Computed values

Ni5Rh2Pd2 in P-1 was studied in r2SCAN, where its volume per atom equals 12 Å³ per atom.

Within r2SCAN, Ca6Se3TeS2 in C2/m is found to have a lowest optical-branch frequency at the BZ center (negative for an imaginary mode) of 74.13 cm-1.

Within r2SCAN, VZn2In in P4/mmm is found to have a bulk resistivity times mean free path along the axis where the product is largest of 26.8 ×10⁻¹⁶ Ω m².

the α-Pt2Si(101)/monoclinic ZnWO4(010) interface was studied in r2SCAN+rVV10 (remark: this method failed a lab check: work of separation), where its work of separation W_sep equals 0.716 J/m^2.

TiTaAl2 in P4/mmm was studied in r2SCAN, where its density of states at the Fermi energy including spin-orbit interaction equals 0.53 per eV per atom and its cohesive energy E_c including the spin-orbit interaction equals 5.20 eV per atom.

Within r2SCAN with HSE06 band edges, interstitial Mg in beta-Ga2O3 in C2/m (in the growth that favours it most) (remark: further charges may be stable) is found to have a defect formation energy E^f for a mid-gap Fermi level of 0.83 eV.

Sn in place of Si at the interface of MoSi2(110) on Si(001) (1.12×10¹⁴ per cm²) was studied in HSE06 (remark: an idealized interface; the same calculation in r2SCAN failed its lab check), where its ΔE vs. main interface site (Si site, Si interior) equals 0.42 eV, its solute energy relative to the main interface site (Si site, third atomic layer on the Si side) equals 0.09 eV, its energy change on moving the impurity from the main interface site to a substitutional site in the first silicon atomic layer equals 0.00 eV and its substitutional impurity energy on the silicon site in the bulk region of MoSi2, referenced to the principal interface site equals 1.84 eV.

Within r2SCAN+rVV10, C14H12CdN6O2S2 in P21/c is found to have an electric field gradient V_zz at S of 21.4 ×10²¹ V/m², a quadrupole asymmetry parameter for sulfur of 0.19, a magnitude of e²qQ/h at the S site of 35.8 MHz and a max. NQR freq. (S) of 18.0 MHz.

MgTiIrAl in F-43m was studied in r2SCAN shifted to the HSE06 gap, where its α_dir(589 nm) equals 22 per μm and its ideal PCE at 0.5 μm absorber thickness (direct transitions only) equals 21.0 %.

Within HSE06, CaY2SnO6 in R3 is found to have a theoretical minimum direct energy gap of 5.48 eV, a theoretical E_g^SOC of 5.28 eV and a theoretical smallest direct gap including spin–orbit coupling (SOC) of 5.46 eV.

Within r2SCAN, Ni3Co3S8 in R-3m is found to have an unscreened Drude plasma energy of 2.98 eV, a lowest plasmon frequency of 22.33 eV, an α_s (opaque sample) of 49 %, a visible light transmittance of a 10 nm film of 24 %, a width of the hyperbolic region of 0.00 eV and an interband ε_2 averaged over 800–2500 nm of 21.

Zr2AlN in R-3m (on the lattice of Zr2InN) was studied in SevenNet-0 (machine-learned potential), where its lowest optical-branch frequency at the BZ center (negative for an imaginary mode) equals 108.0 cm-1.

MoCrC in P21/c was studied in r2SCAN, where its logarithmic volume derivative of the magnetic moment equals 3.28 and its bulk modulus of elasticity equals 199 GPa.

Within r2SCAN+rVV10, CsTmCdTe3 in Cmcm is found to have a VBM-referenced center of mass of the occupied Te 5s partial DOS of -10.56 eV, a Te 5p orbital occupancy per atom of 4.9 and a VBM-referenced center of mass of the occupied Te 5p partial DOS of -1.90 eV.

Within r2SCAN, SnGeMoO6 in P42nm (600 K) is found to have a median free path ℓ of the phonons that carry heat of 12 nm, a median v_g of heat-carrying phonons of 3.6 km/s and a median phonon lifetime (heat-carrying modes) of 2.9 ps.

Within HSE06+D3, BiScTe3 in R3m is found to have an E_form of -0.8 eV per atom.

Within r2SCAN+U, CaFeV(P2O7)2 in P1 is found to have a modulus of rigidity of 43.3 GPa, a Young modulus of 107 GPa, a Poisson ratio (ν) of 0.23, a ρ of 3.12 g/cc, a bulk modulus of elasticity of 61.6 GPa and a universal elastic anisotropy (A_U) of 0.88.

Within SevenNet-l3i5 (machine-learned potential), NbCoSi in F-43m is found to have a Hill-averaged shear modulus G_H of 33.88 GPa, an E_VRH of 95.67 GPa, an elastic tensor component C11 of 241.0 GPa, an elastic tensor component C12 of 150.5 GPa, an elastic tensor component C44 of 27.89 GPa and a Poisson's ratio (Voigt–Reuss–Hill average) of 0.412.

Within r2SCAN+rVV10, C13H13AgN4O3S in P-1 is found to have a modulus of rigidity of 5.8 GPa, a Young modulus of 15.8 GPa, a Poisson ratio (ν) of 0.35, a ρ of 1.99 g/cc, a bulk modulus of elasticity of 15.5 GPa and a universal elastic anisotropy (A_U) of 4.2.

Within HSE06, CaCd3Br8 in R-3m is found to have a theoretical band gap of the monolayer of 4.63 eV.

Within HSE06 with spin–orbit coupling, electrons in LiPF6 in R-3 is found to have a S at carrier concentration 1e+18 cm⁻³ and T = 900 K of -599 uV/K, a S at carrier concentration 1e+19 cm⁻³ and T = 900 K of -402 uV/K, a S at carrier concentration 1e+20 cm⁻³ and T = 900 K of -211 uV/K and a S at carrier concentration 1e+21 cm⁻³ and T = 900 K of -68 uV/K.

Within r2SCAN with spin–orbit coupling, BaLaAgSe3 in Cmcm is found to have a n_i(900 K) of 1.3e+15 per cm³.

Ti2VMoC4 in P2/m was studied in r2SCAN, where its volume per atom equals 10 Å³ per atom.

LaPdAu in P-62m was studied in r2SCAN, where its La 5d orbital occupancy per atom equals 2.1, its lanthanum 5d band centre (filled states only, Fermi level at zero) equals -2.78 eV, its La 4f orbital occupancy per atom equals 0.2, its lanthanum 4f band centre (filled states only, Fermi level at zero) equals -2.61 eV, its Pd 4d orbital occupancy per atom equals 9.3 and its palladium 4d band centre (filled states only, Fermi level at zero) equals -3.04 eV.

La8MgHf4O20 in Pm was studied in r2SCAN, where its ⟨q_Bader⟩(La) equals 2.14 e, its ⟨q_Bader⟩(Mg) equals 0.88 e, its ⟨q_Bader⟩(Hf) equals 2.51 e and its ⟨q_Bader⟩(O) equals -1.40 e.

Within r2SCAN, MgTiAu2 in Pmmm is found to have an electric field gradient V_zz at Mg of 0.05 ×10²¹ V/m², a magnitude of e²qQ/h at the Mg site of 0.249 MHz, a max. NQR freq. (Mg) of 0.074 MHz, an electric field gradient V_zz at Ti of 1.98 ×10²¹ V/m² and a quadrupole asymmetry parameter for titanium of 0.17.

Within Boltzmann equation in r2SCAN, LiCuO in I4/mmm is found to have a r2SCAN BTE coherent share of κ_lat at 300 K of 3.79 %, a lattice thermal conductivity anisotropy ratio κ_max/κ_min at 300 K (BTE, r2SCAN) of 1.28, a 300 K lattice thermal conductivity (LTC) in the lowest-κ direction from r2SCAN Boltzmann transport calculations of 6.59 W m-1 K-1, an average relative linewidth ⟨Γ/ω⟩ at 300 K from the r2SCAN phonon Boltzmann equation of 2.28 % and an isotropic average of the lattice thermal conductivity at 300 K at the r2SCAN level of 7.83 W m-1 K-1.

Within r2SCAN+U, Y4Cr2NbSbO14 in P2221 is found to have a volume per atom of 12 Å³ per atom.

Experiment gives K3BiO4 (P-1) a volume of 18.71 Å³/atom (diffraction). Within r2SCAN, K3BiO4 in P-1 is found to have a volume per atom of 19 Å³ per atom.

Mg2MnNi3 in P63/mmc was studied in r2SCAN, where its logarithmic volume derivative of the magnetic moment equals 0.51 and its bulk modulus of elasticity equals 117 GPa.

Within HSE06 with spin–orbit coupling, p-type carriers in YIn(PO4)2 in I-4m2 is found to have a S at carrier concentration 1e+18 cm⁻³ and T = 300 K of 675 uV/K, a S at carrier concentration 1e+19 cm⁻³ and T = 300 K of 478 uV/K, a S at carrier concentration 1e+20 cm⁻³ and T = 300 K of 284 uV/K and a S at carrier concentration 1e+21 cm⁻³ and T = 300 K of 127 uV/K.

Within HSE06, CeI2Br6 in C2/c is found to have a theoretical electronic band gap of 1.2 eV.